First-principles data

ZrS₂ (space group C2/m) was studied in r²SCAN, where its heat of formation equals -1.74 eV/atom. In experiments on ZrS2 (P-3m1), the formation enthalpy is -135.3 kcal/mol (298 K).

Within r²SCAN, Pu₆P₅Cl (space group C2/m) is found to have a Bader partial charge averaged over Pu sites of 1.52 e, a Bader partial charge averaged over P sites of -1.65 e and a Bader partial charge averaged over Cl sites of -0.89 e.

Within LAK, CaPdO₃ (space group P6₃22) is found to have an average volume per atom of 13.8 Å³ per atom.

Within PBEsol, CuTi₂Sb₃ (space group P4̄m2) is found to have an average volume per atom of 19.1 Å³ per atom. Measurements on it find a volume of 22.18 Å³/atom (diffraction).

Within r²SCAN, Pd₈PtAl₂ (space group C2/m) is found to have a computed SOC-corrected band gap of 0.00 eV.

P63/mcm Ta5N6(0001) on Fd-3m LaMg2(111) was studied in r²SCAN+rVV10, where its ideal work of separation equals 2.55 J/m2, its shortest interfacial contact distance equals 2.22 Å and its work function difference (Ta₅N₆ minus LaMg₂) equals 0.80 eV.

Within PBEsol, VPd4Au3 (space group Fmmm) (-2% biaxial strain in the (001) plane) is found to have a magnetic moment of 0.00 Bohr magnetons per atom.

Within r²SCAN with HSE06's shift, non-crystalline 59ZrO₂·35HfO₂·6TiO₂ (remark: a learned potential made the glass) is found to have a computed Tauc optical gap of 4.639 eV and a refractive index at 633 nm of 2.168.

BeZnGe₂P₂As₂ (space group P1) was studied in HSE06, where its average volume per atom equals 19.9 Å³ per atom.

K6CdO4 (space group P63mc) was studied in r²SCAN, where its mean vibrational wavenumber of the K sublattice equals 134 1/cm, its mean vibrational wavenumber of the Cd sublattice equals 128 1/cm and its mean vibrational wavenumber of the O sublattice equals 267 1/cm.

α-Fe₂O₃ was studied in a learned potential, on slabs that it relaxed and DFT didn't, where its weighted surface energy ⟨γ⟩ from the Wulff construction (slabs optimised with an ML potential, not with DFT) equals 1.64 J/m2, its area fraction of the dominant facet family in the Wulff shape (MLIP-relaxed slabs, no DFT relaxation) equals 34 %, its flatness of the Wulff construction from slabs optimized with a machine-learned interatomic potential and not with DFT equals 1, its equilibrium morphology elongation (slabs optimised with an ML potential, not with DFT) equals 1 and its sphericity Ψ of the Wulff construction from slabs optimized with a machine-learned interatomic potential and not with DFT equals 0.96.

Within PBEsol, WC-type NbN is found to have a heat of formation of -1.33 eV/atom. In the lab, NbN (phase not stated) shows a formation enthalpy of -237.7 kJ/mol (298 K).

RbKBr₂ (space group Fm3̄m) (constrained to the RbKCl₂ lattice) was studied in PBEsol, where its frequency of the lowest Γ-point optical mode (negative values denote imaginary frequencies) equals 110.3 1/cm.

N-type carriers in ferroelectric SrBi₂Ta₂O₉ was studied in r²SCAN+SOC, where its thermopower at 900 K for a doping level of 1e+18 cm⁻³ equals -624 μV/K, its thermopower at 900 K for a doping level of 1e+19 cm⁻³ equals -426 μV/K, its thermopower at 900 K for a doping level of 1e+20 cm⁻³ equals -233 μV/K and its thermopower at 900 K for a doping level of 1e+21 cm⁻³ equals -84 μV/K.

CeRuIn₂ (space group Cmcm) was studied in r²SCAN, where its Bader partial charge averaged over Ce sites equals 1.17 e, its Bader partial charge averaged over Ru sites equals -0.95 e and its Bader partial charge averaged over In sites equals -0.11 e.

Within PBEsol, Sr4CdHgAs4 (space group Cm) (+1% biaxial strain in the (001) plane) is found to have a computed min. direct gap of 0.261 eV.